Within r2SCAN meta-GGA, Hf2NiP2 (P6_3/mmc) is found to have an average Bader charge of Hf of 1.77 e, an average Bader charge of Ni of -0.49 e and an average Bader charge of P of -1.53 e. Within r2SCAN meta-GGA, KV5Se8 (Cm) (at 300 K) is found to have a phononic part of the thermal conductivity for heat flow along the crystallographic a axis of 1.2 W/(m·K), a LTC along the b-axis of 2.8 W/(m·K) and a lattice thermal conductivity along the c axis of 1.1 W/(m·K). C14H26N4O10 (P-1) was studied in r2SCAN+rVV10, where its electron effective mass along a direction 21° from [1−10] equals 26 m_0 and its electron effective mass along a direction 21° from [110] equals 47 m_0. Within HSE06 hybrid DFT, Rb3CaNp2S6 (C2/m) is found to have a calculated smallest direct gap of 0.64 eV. SrCaZn2Cl8 (I-4) was studied in r2SCAN meta-GGA, where its onset of the high-absorption region (α ≥ 10/μm) equals 5.698 eV, its reflectivity R(λ = 589 nm) equals 8.724 %, its refractive index at a wavelength of 589 nm equals 1.838, its 589 nm extinction coefficient equals 0.000, its refractive index at a wavelength of 193 nm equals 2.345 and its 193 nm extinction coefficient equals 0.472. Y3Zn3Si (Imm2) was studied in r2SCAN meta-GGA, where its 11 component of the elastic stiffness tensor in Voigt notation equals 95.1 GPa, its 12 component of the elastic stiffness tensor in Voigt notation equals 58.5 GPa, its 13 component of the elastic stiffness tensor in Voigt notation equals 43.5 GPa, its 22 component of the elastic stiffness tensor in Voigt notation equals 134 GPa, its 23 component of the elastic stiffness tensor in Voigt notation equals 44.8 GPa and its 33 component of the elastic stiffness tensor in Voigt notation equals 138 GPa. Within r2SCAN+rVV10, MgSi2P2Cl2 (R-3m) is found to have a shear modulus of 23 GPa and an E of 56 GPa. Within MACE-MPA-0 (machine-learned potential), black orthorhombic CsPbI3 ((001)-plane biaxial strain: +1%) is found to have a lowest zone-center optical phonon frequency (negative if imaginary) of 14.79 cm-1. Interstitial H in beta-Al2TiO5 (Cmcm) (in the growth that favours it most) was studied in r2SCAN with HSE06 band edges, where its formation energy with the Fermi level at midgap equals 0.35 eV. Within r2SCAN with HSE06 band edges, a Fe_Ti center in Pb2ZrTiO6 (R3m) (at the chemical potential limit most favorable to the defect) (remark: further charges may be stable) is found to have a formation energy at the VBM for charge state 0 of 1.08 eV, a formation energy at the VBM for charge state -1 of 1.95 eV, a formation energy at the VBM for charge state -2 of 4.97 eV and a formation energy at the VBM for charge state -3 of 8.99 eV. VO(PO4) (C2/m) was studied in r2SCAN+rVV10, where its in-plane conduction-band effective mass equals 4.4 m_0, its electron density-of-states effective mass equals 12 m_0, its NC (300 K) equals 1.1e+21 cm⁻³, its energy offset of the second conduction band from the first equals 0.00 eV, its hole mass equals 2.4 m_0 and its in-plane effective mass of holes equals 1.7 m_0. Cu4AuZn (P6/mmm) was studied in r2SCAN meta-GGA, where its principal component of the electric field gradient at the copper site equals 1.08 ×10²¹ V/m², its quadrupole asymmetry parameter for copper equals 0.00, its Cu quadrupolar coupling constant CQ (absolute value) equals 5.74 MHz, its Cu NQR frequency ν_NQR (highest line) equals 2.87 MHz, its principal component of the electric field gradient at the zinc site equals -4.27 ×10²¹ V/m² and its quadrupole asymmetry parameter for zinc equals 0.00. Rb2PbPuBr8 (P2/m) was studied in r2SCAN+U, where its average Bader charge of Rb equals 0.86 e, its average Bader charge of Pb equals 1.24 e, its average Bader charge of Pu equals 2.12 e and its average Bader charge of Br equals -0.64 e. Within r2SCAN meta-GGA, BaNb2N4 (Cc) is found to have a highest phonon frequency ω_max of 927 cm-1, a phonon band centre of 362 cm-1, a ΘD from the first moment of the phonon DOS of 694 K, a largest gap in the phonon spectrum of 120 cm-1, a vibrational zero-point energy of 67.3 meV per atom and a cv at 298 K of 0.346 J g⁻¹ K⁻¹. Within r2SCAN meta-GGA, ordered CaSn0.5Ge0.5 (P2_1/m) is found to have an average Bader charge of Ca of 1.35 e, an average Bader charge of Sn of -1.22 e and an average Bader charge of Ge of -1.49 e. SrHfP2O8 (C2/m) was studied in DFT (PBEsol), where its lowest zone-center optical phonon frequency (negative if imaginary) equals -38.16 cm-1, its direction-averaged optical dielectric constant equals 3.033 and its long-wavelength index of refraction (isotropic average) equals 1.742. Within r2SCAN meta-GGA, LaHg2Cd (Fm-3m) is found to have a DOS at EF of 0.41 per eV per atom. KSrSb (P6_3/mmc) was studied in r2SCAN meta-GGA, where its average electron effective mass equals 0.33 m_0. C13H17BrClNO2 (P2_1) was studied in r2SCAN+rVV10, where its electron density-of-states effective mass equals 3.1 m_0, its NC (300 K) equals 1.3e+20 cm⁻³, its energy offset of the second conduction band from the first equals 0.00 eV, its m*_DOS,h equals 19 m_0, its effective valence band density of states (300 K) equals 2.1e+21 cm⁻³ and its energy spacing of the two uppermost valence bands equals 0.00 eV. Within r2SCAN meta-GGA, Hf2Nb2C3 (C2/m) is found to have a dNN(Nb–C) of 2.18 angstrom and a dNN(Hf–C) of 2.25 angstrom. Within WC, KNaMnH6 (F-43m) is found to have an average electron effective mass of 2.26 m_0. Within HSE06 hybrid DFT, a Te_Si center in a-Si0.3333O0.6667 (mean value for the sites sampled) (remark: this method missed its lab check; a learned potential made the glass; HSE06 spreads holes too much in silica) is found to have an unrelaxed charge transition level from E_VBM, -1 → 0 in the -1 geometry of 4.12 eV and a vertical charge transition level below the CBM, charge -1 to 0 of 3.37 eV. Within r2SCAN+D4, TeSeO4 (P4_2/m) is found to have a cell volume per atom of 15 Å3/atom. In experiments on TeSeO4 (P1), the volume is 15.14 Å³/atom (diffraction). MgScRuIrZn2 (P1) was studied in PET-OMat-S (machine-learned potential), where its isotropic aggregate VS equals 2.375 km s⁻¹ and its Debye temperature from elastic wave velocities equals 316.8 K. Ba2CaScSb2 (P-4m2) was studied in DFT (PBEsol) (remark: doubtful: the average over energy may be far from the value at the Fermi level itself, and can even change the other way), where its mean density of states in a window of roughly ±0.4 eV centred on EF equals 1.320 states/eV per atom. La6Ga5Al (Immm) was studied in r2SCAN meta-GGA, where its free-carrier plasma frequency equals 3.34 eV, its root-mean-square Fermi velocity equals 5.43 ×10⁵ m/s, its product of resistivity and mean free path equals 27.9 ×10⁻¹⁶ Ω m², its lowest plasma frequency ωp equals 3.20 eV, its maximum plasma frequency equals 3.42 eV and its product of bulk resistivity and mean free path (ρ0λ) along the optimal axis equals 27.4 ×10⁻¹⁶ Ω m². Within HSE06 + SOC, electrons in Si(PO4)(OH) (C2/c) is found to have a thermopower S with 1e+18 carriers/cm³ at room temperature of -399 μV K⁻¹, a thermopower S with 1e+19 carriers/cm³ at room temperature of -209 μV K⁻¹ and a thermopower S with 1e+20 carriers/cm³ at room temperature of -66 μV K⁻¹. Within r2SCAN meta-GGA, Lu(SeO3)Cl (Pnma) (at 300 K) is found to have a force from third-order IFCs as % of that from second-order IFCs at classical thermal displacements of 16, a percentage contribution of four-phonon processes to the scattering of heat-carrying phonons of 19 and a coherence contribution to lattice thermal conductivity in percent of 9. Within r2SCAN meta-GGA, BaAgSn3 (I4mm) is found to have a DOS at EF of 0.25 per eV per atom. Within r2SCAN+U, Mn2VO6 (P4_2/mnm) is found to have a magnetic moment on the manganese atom of 2.72 Bohr magnetons and a magnetic moment on the vanadium atom of 0.79 Bohr magnetons. Within r2SCAN meta-GGA, HgInSbTe (I2_12_12_1) is found to have a net spin moment of 0.0 μB/atom. A neutral V_F center (site 2 of 3) in PtInF6 (P-1) (supercell size: 32 atoms, reference: pure elements) was studied in DFT (PBEsol), where its defect formation enthalpy ΔHf equals 2.5 eV.